Within rev-vdW-DF2, monoclinic RbBiF4 (P21) is found to have a theoretical least direct gap of 4.44 eV.

orthorhombic silver tetraiodomercurate (Pmn21) was studied in r²SCAN, where its energy above competing phases equals 27 meV/atom.

Within r²SCAN, CaHgGe (P63/mmc) is found to have a density of 7.13 g/cm³, an energy above competing phases of 33 meV/atom, a cohesive energy of 2.66 eV/atom and a states at Fermi level of 0.08 per eV per atom.

MoPd3 (I4/mmm) was studied in r²SCAN, where its lowest optical phonon at the zone centre (negative if imaginary) equals 138.3 cm⁻¹.

tetragonal Ca3Mn3SnGe2 (P4/nmm) was studied in r²SCAN+rVV10, where its density equals 4.54 g/cm³, its energy above competing phases equals 14 meV/atom and its cohesive energy equals 3.77 eV/atom.

Within WC, orthorhombic Zr2WVO8 (Cmmm) is found to have a theoretical band gap of 0.00 eV.

monoclinic TlHgO2Cl (C2/m) was studied in HSE, where its volume equals 19.5 Å³/atom.

α-alane (aluminum hydride) (5 GPa) was studied in GGA-PBEsol, where its lattice constant a equals 4.162 Å, its lattice constant c equals 11.54 Å, its density equals 1.727 g/cm³, its mean distance to the nearest neighbour equals 1.705 Å, its shortest distance from H to its first shell of neighbours equals 1.705 Å and its longest distance from H to its first shell of neighbours equals 1.705 Å. In experiments on AlH3 (α, R-3c) at ambient pressure, a = 4.449, c = 11.804 Å and the density is 1.477 g/cm³.

ScYAl2N4 (R3m) was studied in PET-MAD-S 1.6 (machine-learned potential), where its lowest optical phonon at the zone centre (negative if imaginary) equals 140.4 cm⁻¹.

Within r²SCAN+rVV10, Cs2SeBr6 (Fm-3m) is found to have a density of 4.49 g/cm³, an energy above competing phases of -103 meV/atom and a cohesive energy of 2.57 eV/atom.

Within r²SCAN, orthorhombic Ba2Sc2O5 (Ima2) is found to have a density of 5.03 g/cm³, an energy above competing phases of 33 meV/atom and a cohesive energy of 6.33 eV/atom.

Within r²SCAN, HoAu3 (Pmmn) is found to have a volume of 19.5 Å³/atom. When it is measured, the volume is 19.13 Å³/atom (diffraction).

tetragonal FeGaAs2 (I-42d) was studied in r²SCAN linear response, mean field, where its mean-field Néel temperature by linear response equals 984 K.

Within HSEsol, TlBaPO4 (Pnma) is found to have a volume of 15.7 Å³/atom.

monoclinic Mg2VO3 (C2/m) was studied in r²SCAN, where its theoretical least direct gap equals 2.25 eV.

rhombohedral lutetium(III) telluride (R-3) was studied in r²SCAN, where its formation energy equals -1.55 eV/atom.